Simulation summary

Crystal  Space group  System  Theory  Result  lab value
Ba4Se3Cl  I4/mmm  -  r²SCAN+rVV10  interband ε2 (0.5 eV) 1.9; interband ε2 (0.75 eV) 0.47; interband ε2 (1 eV) 0.23; interband ε2 (1.25 eV) 0.10; interband ε2 (1.5 eV) 0.05; interband ε2 (2 eV) 0.02  -
rhombohedral BiGaSnTe  R3m  119Sn Mössbauer spectrum  r²SCAN+rVV10  isomer shift against CaSnO3 or SnO2 (Sn) 1.96 mm/s; field gradient's asymmetry (Sn) 0.00  -
La2ScZrPt2  Ibam  -  r2SCAN  states at Fermi level with spin-orbit coupling 0.89 per eV per atom; cohesive energy with spin-orbit coupling 5.56 eV/atom  -
orthorhombic barium tin oxide  Cmcm  -  PBEsol  mean electronic relative permittivity 4.729; long-wavelength refractive index (mean over directions) 2.175  BaSnO3 (cubic perovskite, Pm-3m): electronic permittivity 4.3 (single crystal, 300 K, spectroscopic ellipsometry), refractive index 2.2 (single crystal, at 400 nm)